{"formula": "Li4ZnRuO6", "sg": "C2, monoclinic", "xc": "r²SCAN", "net spin moment [Bohr magnetons per atom]": 0.00}
{"formula": "CoNi2GeH", "sg": "P4/mmm", "xc": "r²SCAN", "net spin moment [Bohr magnetons per atom]": 0.00}
{"formula": "Ba3Sr2Sc4NbO13", "sg": "P4/mmm, tetragonal", "xc": "GGA-PBEsol", "net spin moment [Bohr magnetons per atom]": 0.00}
{"formula": "Li2USe3", "sg": "C2/m, monoclinic", "xc": "r²SCAN", "net spin moment [Bohr magnetons per atom]": 0.33}
{"formula": "Co2RhGa3", "sg": "P4/mmm, tetragonal", "xc": "r²SCAN", "net spin moment [Bohr magnetons per atom]": 0.00}
{"formula": "Fe2MnAl", "sg": "I4mm, tetragonal", "xc": "r²SCAN", "net spin moment [Bohr magnetons per atom]": 0.00, "measured": "Fe2MnAl (Fm-3m): saturation moment per atom = 0.3425 μB (2 K, spontaneous magnetization)"}
{"formula": "PbGeTeSe", "sg": "R3m, rhombohedral", "xc": "r2SCAN+rVV10", "net spin moment [Bohr magnetons per atom]": 0.00}
{"formula": "La2MnPt3Sb4", "sg": "P-4m2, tetragonal", "xc": "r²SCAN", "net spin moment [Bohr magnetons per atom]": 0.00}
{"formula": "Y8Cu2S", "sg": "C2/m, monoclinic", "xc": "r²SCAN", "net spin moment [Bohr magnetons per atom]": 0.00}
{"formula": "CoRu", "sg": "P-3m1", "xc": "LDA", "net spin moment [Bohr magnetons per atom]": 0.64}
{"formula": "CaLuYO4", "sg": "Pnma, orthorhombic", "xc": "r²SCAN", "net spin moment [Bohr magnetons per atom]": 0.00}
{"formula": "Ba2FeSbO6", "sg": "Fm-3m", "xc": "r2SCAN+U", "net spin moment [Bohr magnetons per atom]": 0.00}